DFT results

| Formula | Space group | System | measured | Theory | Atomic volume [Å3/atom] |
|---|---|---|---|---|---|
| Sb2TeSe2 | C2/m | - | Sb2TeSe2 (R3m): volume = 28.79 Å³/atom (diffraction) | r2SCAN+rVV10 | 30 |
| FeAg8 | I4/mmm | - | - | BEEF-vdW | 18 |
| Zr6FeSb2 | P-62m | - | - | HSE06 hybrid DFT | 21 |
| lithium metathiogermanate | Imm2 | - | - | r2SCAN meta-GGA | 20 |
| 3R-moly disulfide | R3m | P = 1 GPa | MoS2 (R3m) at ambient pressure: volume = 17.61 Å³/atom (diffraction) | DFT-LDA | 17 |
| V12Fe5B2 | Amm2 | - | - | r2SCAN meta-GGA | 12 |
| EuAl2Se4 | Cccm | - | - | r2SCAN+rVV10 | 26 |
| Nb4N5 | I4/m | biaxial ε∥ = -1.6%, (001) plane | unstrained Nb4N5 (I4/m): volume = 11.28 Å³/atom (diffraction) | DFT (PBEsol) | 11 |
| Ba3InSe4Cl | I4/mcm | - | volume = 30.39 Å³/atom (153 K, diffraction) | r2SCAN+rVV10 | 31 |
| PdNi3GeSi3 | R3 | under uniaxial strain of -2% in the [11-20] direction | - | r2SCAN meta-GGA | 12 |
| Y4SnSe2 | Cmcm | - | - | r2SCAN+rVV10 | 27 |
| Fe9F31 | Amm2 | - | - | r2SCAN+U | 14 |
| Cr2FeGaN | P4/mmm | biaxial ε∥ = +1.2%, (001) plane | - | r2SCAN meta-GGA | 12 |
| Sr2LuNbO6 double perovskite | - | - | - | r2SCAN meta-GGA | 14 |
| Sc2O | Fd-3m | - | - | r2SCAN meta-GGA | 15 |
| LiPd2Sn2 | P-3m1 | - | - | r2SCAN meta-GGA | 19 |
| ZrNbSiGe | Pmmm | - | - | MACE-MPA-0 (machine-learned potential) | 17 |
| Sn2SiGe2 | R3m | - | - | DFT (PBEsol) | 27 |
| Y8RhGa3 | P63mc | - | - | r2SCAN meta-GGA | 26 |
| Sn2SiGe3 | P3m1 | - | - | TPSS | 27 |
| CoV3S8 | P63mc | - | - | r2SCAN meta-GGA | 17 |
| K2ZrCl3F3 | P-3 | - | - | r2SCAN meta-GGA | 24 |
| V2Si4O11 | P-1 | - | - | r2SCAN+U | 12 |
| Zn3CdO8 | R-3 | - | - | MACE-MPA-0 (machine-learned potential) | 11 |
| Sr(BrO3)2·H2O | C2/c | - | - | r2SCAN meta-GGA | 13 |
| TiCuAl | Amm2 | - | - | r2SCAN meta-GGA | 14 |
| platinum dialuminide | Pnma | - | PtAl2 (Fm-3m): volume = 17.20 Å³/atom (diffraction) | r2SCAN meta-GGA | 15 |
| Cs3LiGe4 | Pnma | - | - | r2SCAN meta-GGA | 35 |
| Cd4S2SeTe | P-4m2 | - | - | DFT (PBEsol) | 28 |
| Ag7Au2In2Sn | Imm2 | - | - | r2SCAN meta-GGA | 19 |
| CrRuRh2InAs12 | P-1 | - | - | r2SCAN meta-GGA | 19 |
| Au3Zn | P-6m2 | - | Au3Zn (Cmce): volume = 16.26 Å³/atom (diffraction) | HSE06 hybrid DFT | 17 |